Calculated properties

[DFT-r2SCAN] hexagonal Li15 Si1 Sn2 (No. 191): net magnetic moment μ = 0.14 μB per atom
[DFT-r2SCAN] cubic Ba2 H6 Ru1 (No. 225): calculated EP at the smallest direct gap = 0.00 eV, calculated energy of the absorption threshold above the fundamental gap = 0.43 eV
[GW (G₀W₀@PBE)] hexagonal B1 N1 (No. 187): calculated minimum vertical band gap = 6.125 eV; vs measured: B1 N1 (hexagonal layered, P63/mmc): smallest direct gap = 6.36 eV (film, 300 K, photocurrent excitation spectroscopy)
[WC] cubic Ag1 Bi1 Br6 Cs2 (No. 225): bulk elastic modulus = 27 GPa; vs measured: bulk modulus = 27.3 GPa
[DFT-PBEsol] RuCoAl2 (P4/mmm) (remark: without LO-TO splitting): highest Γ-point phonon frequency = 387 1/cm
[DD-r2SCANH with spin-orbit coupling] triclinic Hg2 I2 Te2 Zn1 (No. 1): energy by which the lowest direct gap exceeds the band gap with the DD-r2SCANH functional = 0.01 eV
[r2SCAN+rVV10] HgZnAsO4 (P-1): mass per unit volume = 6.05 g/cm3, E_hull (compound itself excluded from the hull) = 40 meV per atom, energy of cohesion = 3.67 eV/atom
[r2SCAN+rVV10] NH3OF4 (R3m): calculated VBM–CBM gap = 3.47 eV
[r2SCAN+rVV10] tetragonal Ga1 In1 S4 Zn1 (No. 82): V/N = 22.3 Å3/atom
[MACE-MPA-0 (machine-learned potential)] orthorhombic Fe1 Mn1 Ni5 Pd1 (No. 71), (010) in-plane biaxial strain of +2.4%, no out-of-plane cell relaxation: strain-induced change in total energy = 18.19 meV per atom, average in-plane stress (tensile positive) = 9.466 GPa
[PET-OMAD-S (machine-learned potential)] cubic V (No. 229), under 12 GPa: V/N = 12.1 Å3/atom; vs measured: V (Im-3m) at ambient pressure: volume = 13.73 Å³/atom (diffraction)
[PET-OMAD-S+D3(BJ) (machine-learned potential)] rhombohedral Bi1 Sb1 Se3 (No. 160) (remark: without LO-TO splitting): highest Γ-point phonon frequency = 199 1/cm
[PBEsol, quasi-harmonic to first order] trigonal Hf4 N1 Zr4 (No. 164): average linear thermal expansion coefficient at 300 K (PBEsol) = 7.1 ppm/K, average αL (PBEsol, 300–1000 K) = 7.7 ppm/K, GGA-PBEsol mean Grüneisen coefficient at 300 K = 1.27
[r2SCAN with spin-orbit coupling] monoclinic Cs2 Pb1 Se2 (No. 15): r2SCAN spin splitting at the conduction band minimum = 0.000 meV, r²SCAN spin-splitting energy ΔE at the VBM = 0.000 meV, r2SCAN Rashba coefficient αR at the CBM = 0.00 eV Å, Rashba parameter at the VBM (r2SCAN) = 0.00 eV Å, ΔE_valley (VBM, r2SCAN) = 0.000 meV
[r2SCAN+rVV10] orthorhombic In4 P1 Sb3 (No. 25): bulk elastic modulus = 50 GPa
[GW (G₀W₀@PBE)] antifluorite Na₂S: calculated VBM–CBM gap = 4.24 eV
[DFT-r2SCAN] orthorhombic Ni1 P4 Si1 (No. 18), spin-unpolarized: V/N = 14.9 Å3/atom
[rVV10] rhombohedral Mg1 Si1 Te3 (No. 160), 2D form, 2 layers thick: cleavage energy Ecl = 0.39 J m-2
[r2SCAN+rVV10] RbAgS (Cmcm): mass per unit volume = 4.38 g/cm3, E_hull (compound itself excluded from the hull) = -10 meV per atom, energy of cohesion = 3.14 eV/atom
[HSEsol] tetragonal Ba1 Ca2 Sb2 (No. 139): E_f = -1.07 eV/atom
[revTPSS] rutile SnO2 (P42/mnm), -3% biaxial strain in the (001) plane, other dimensions held: strain-induced change in total energy = 33.79 meV per atom, average in-plane stress (tensile positive) = -13.95 GPa
[r2SCAN+rVV10] NaMnAs (P4/nmm): V/N = 20.2 Å3/atom; vs measured: volume = 20.87 Å³/atom (diffraction)
[DFT-r2SCAN] antifluorite Li₂Te (No. 225): orientationally averaged effective hole mass (harmonic average) = 0.499 m_0
[r2SCAN+rVV10] RbReCl4 (Cmcm): E_f = -1.41 eV/atom